DFT results

| formula | symmetry | system | method | theoretical bandgap energy [eV] | experimental value |
|---|---|---|---|---|---|
| triclinic C22H18CuLu2N2O18 | P-1 | - | HSE06 | 4.12 | - |
| Ni5(PO4)2(P2O7)2 | P21/c | - | HSE06 | 0.78 | - |
| tetragonal Ga4Ir5Mg | P4/mmm | - | r2SCAN | 0.00 | - |
| rhombohedral CsGeI3 | R3m | lattice parameters and atomic positions from r2SCAN+rVV10 | r2SCAN0 | 1.66 | band gap = 1.6 eV |
| tetragonal Al3BN2P2 | P-4m2 | - | LDA | 0.27 | - |
| magnesite (MgCO3) | - | - | HSE06 | 7.16 | - |
| Gd3Ga5O12 | Ia-3d | - | HSE06 | 5.17 | band gap = 5.66 eV (single crystal, spectroscopic ellipsometry and transmittance) |
| trigonal Al6P5As | P3m1 | under 1.5 GPa | HSE06 | 1.95 | - |
| cubic K3Sb | Fm-3m | - | HSE06 | 1.47 | band gap = 1.4 eV (cubic, p-type photocathode) |
| tetragonal AlHg2AgS4 | I-42m | - | an optimally tuned hybrid with spin-orbit coupling | 1.89 | - |
| tetragonal MoW2Ta2 | I4mm | - | AM05 | 0.00 | - |
| rhombohedral TaLuPb2O6 | R3 | - | HSE06 | 4.02 | - |
| BeZnGe2As4 | Pc | - | r2SCAN | 0.85 | - |
| orthorhombic VCs2As2 | Ibam | - | HSE06 | 0.76 | - |
| tetragonal SnRaLiNaSe4 | I-4 | - | LDA (VWN) | 1.72 | - |
| orthorhombic CuPd14Rh | Amm2 | - | HSE06 | 0.00 | - |
| monoclinic AlGa2O4 | C2/m | - | HSE06 | 4.26 | - |
| hexagonal Ta5HfN6 | P-6m2 | - | optB86b-vdW | 0.00 | - |
| tetragonal CuAu3 | I4/mmm | - | PBEsol | 0.00 | CuAu3 (ordered L1_2, Pm-3m): band gap = 0 eV (metallic, no gap) |
| monoclinic HfS2 | P21/m | - | HSE06 | 1.96 | HfS2 (P-3m1): band gap = 1.96 eV (n-type) |
| orthorhombic Ta2LiRbO6 | Pmm2 | with the lattice vectors of KLiTa2O6 | HSE06 | 3.64 | - |
| monoclinic Ba(ClO3)2·H2O | C2/c | - | r2SCAN | 5.81 | - |
| stannite SnZnCu2Se4 | - | - | r2SCAN | 0.00 | SnZnCu2Se4 (tetragonal (kesterite or stannite), I-4): band gap = 0.95 eV (300 K, spectroscopic ellipsometry) |
| garnet-type Sc2Ca3Ge3O12 | - | - | HSE06 | 5.50 | - |